Calculated properties

compound	space group	system	theory	remark	result
Ag2GaAlS4	#82	holes	r2SCAN + spin-orbit coupling	-	Seebeck coefficient at 600 K (doping 1e+18 per cm³) 782 μV/K; Seebeck coefficient at 600 K (doping 1e+19 per cm³) 584 μV/K; Seebeck coefficient at 600 K (doping 1e+20 per cm³) 387 μV/K; Seebeck coefficient at 600 K (doping 1e+21 per cm³) 192 μV/K
HfCoNiAl	F-43m	-	r²SCAN	-	wavelength (dip in reflectance) 420 nm; reflectance (dip in reflectance) 33 %
Ca2BiI	#166	-	HSE	-	theoretical smallest direct gap 1.735 eV; hole mass (harmonic mean over directions) 0.388 m_e
LaPt2P2	#139	-	r²SCAN	-	states at the Fermi level per eV per atom of its element (La 5d) 0.15; states at the Fermi level per eV per atom of its element (La 4f) 0.059; states at the Fermi level per eV per atom of its element (Pt 5d) 0.11; states at the Fermi level per eV per atom of its element (P 3p) 0.14
ScMnCuSi2	#119	-	r2SCAN + spin-orbit coupling	-	magnetic anisotropy constant -0.38 MJ/m³; magnetic anisotropy energy -0.18 meV per magnetic atom; spin magnetisation 0.52 T
Na2N2O3·H2O	Pbcm	-	HSE	-	theoretical least direct gap 4.51 eV; theoretical band gap with spin-orbit coupling 4.44 eV
HoRuGa3	Pm-3m	-	r²SCAN	4f moments left out	net magnetic moment 0.00 μB/atom
IrCuIn4	#140	-	r²SCAN	-	wavelength (dip in reflectance) 490 nm; reflectance (dip in reflectance) 45 %
CuAu2InSb2	#115	-	GGA-PBEsol	-	density of states within about 0.2 eV of the Fermi level 0.327 states/eV per atom; Drude plasma energy (mean over directions) 4.632 eV; Drude plasma energy (in the basal plane) 4.537 eV; Drude plasma energy (along c) 4.816 eV; resistivity times mean free path, ρλ (mean over directions) 17.88 10⁻¹⁶ Ω m²; resistivity times mean free path, ρλ (in the basal plane) 18.31 10⁻¹⁶ Ω m²
Sc5Si3(10-11)/FeAl6(001) stack	-	-	r2SCAN+rVV10	-	work of separation 2.74 J/m²; shortest distance across 2.37 Å; contact potential -1.10 eV
MgO(100)/Si(100) stack	-	-	r2SCAN+rVV10	-	shortest distance across 1.76 Å; interface dipole -2.59 eV
Hg2ZnSeTe2	#8	-	GGA-PBEsol	-	formation energy -0.26 eV/atom
Ba3Pt2Ga4	#12	-	r²SCAN	-	colour CIELAB (L*) 76; colour CIELAB (a*) 0.00; colour CIELAB (b*) 6; colour CIELAB (C*) 7
Ag4Au3Zn	C2/m	-	r²SCAN	-	interband ε2 (3 eV) 4.1; interband ε2 (5 eV) 4.3
I4/mcm Zr2Ni(110) on P63/mmc MoSe2(0001)	-	-	r2SCAN+rVV10 with HSE06 band edges	this method failed a lab check: a barrier's change between two metals on one substrate	electron barrier 0.473 eV; hole barrier 0.929 eV
CaAmV2O8	#119	-	r²SCAN	-	nearest neighbours (V–O) 1.71 Å; nearest neighbours (Am–O) 2.30 Å; nearest neighbours (Ca–O) 2.35 Å
cristobalite-type PNO	#24	+0.8% uniaxial strain along [100]	r²SCAN	-	lowest optical phonon at the zone centre (negative if imaginary) 226.3 cm⁻¹; mean electronic relative permittivity 3.032; long-wavelength refractive index (mean over directions) 1.741
LuZnBe(PO4)F4	#119	-	a hybrid's calculation of manganese's light (HSE06 ΔSCF on r2SCAN+U's structure, scaled to measurement)	-	energy of Mn²⁺'s emission 2.49 eV
Cu3Au(111) on top of CaF2(111)	-	-	r2SCAN+rVV10	this method failed a lab check: a work of adhesion's change between two substrates	work of separation 0.41 J/m²; work of adhesion (at most twice the metal's surface energy) 0.41 J/m²; contact angle 139 degrees
Bi4GeS7	#8	-	r2SCAN+rVV10	-	electrons per atom (filled shells, Bi 6s) 2.0; band centre from the valence band top (filled shells, Bi 6s) -10.44 eV; electrons per atom (filled shells, Bi 6p) 2.2; electrons per atom (filled shells, Ge 4s) 1.9; band centre from the valence band top (filled shells, Ge 4s) -6.31 eV; electrons per atom (filled shells, Ge 4p) 1.8
FrAcMnSe3	#63	-	r2SCAN+rVV10	-	sizes of spin moments (with spin-orbit coupling, Mn) 4.21 μB
Sr3BiP	#14	-	r2SCAN+rVV10	-	energy above hull 62 meV/atom; cohesive energy 3.54 eV/atom; density 4.79 g/cm³; formation energy with spin-orbit coupling -1.150 eV/atom
Ca6Te5Se	#12	-	r2SCAN + spin-orbit coupling	-	undoped Seebeck coefficient (900 K) -235 μV/K
Cs2Te2S	Pnma	-	DD-RSH-CAM with spin-orbit coupling	-	theoretical excess of the least direct gap over the band gap by DD-RSH-CAM 0.00 eV
MgCdO2	#8	-	r²SCAN	-	shear modulus 31.2 GPa; Young's modulus 85.7 GPa; Poisson ratio 0.37; density 5.06 g/cm³; hydrostatic bulk modulus 113 GPa; universal anisotropy index 2.2
LiLaCl4	I41/a	-	r2SCAN+rVV10	-	distance to the next conduction band 0.00 eV; hole mass 4.6 m_e; hole density of states mass 7.5 m_e; effective density of valence states at 300 K 5.2e+20 per cm³; distance to the next valence band 0.00 eV
Mg6IrAg5	#71	-	r²SCAN	-	plasma frequency 5.76 eV; rms Fermi velocity 8.23 ×10⁵ m/s; resistivity times mean free path 12.9 ×10⁻¹⁶ Ω m²; lowest plasma frequency 5.30 eV; highest plasma frequency 6.04 eV; resistivity times mean free path along best axis 11.7 ×10⁻¹⁶ Ω m²
SrSn2As2	#166	-	r2SCAN+rVV10	-	elastic constant (C11) 108 GPa; elastic constant (C12) 27.1 GPa; elastic constant (C13) 27.7 GPa; elastic constant (C33) 63.7 GPa; elastic constant (C44) 46.1 GPa; elastic constant (C14) -19.8 GPa
Cs4PuO5	#79	-	r2SCAN+rVV10	-	energy above hull 15 meV/atom; cohesive energy 4.29 eV/atom; density 6.08 g/cm³; formation energy with spin-orbit coupling -2.231 eV/atom
BaLaPuO6	P-31c	-	r2SCAN+U	-	energy above hull 105 meV/atom; density 6.21 g/cm³
UNp2TaN4	P2/m	-	r²SCAN	-	states at Fermi level with spin-orbit coupling 0.60 per eV per atom
CClN	#59	at 1.5 GPa	rVV10	-	lowest optical phonon at the zone centre (negative if imaginary) 82.82 cm⁻¹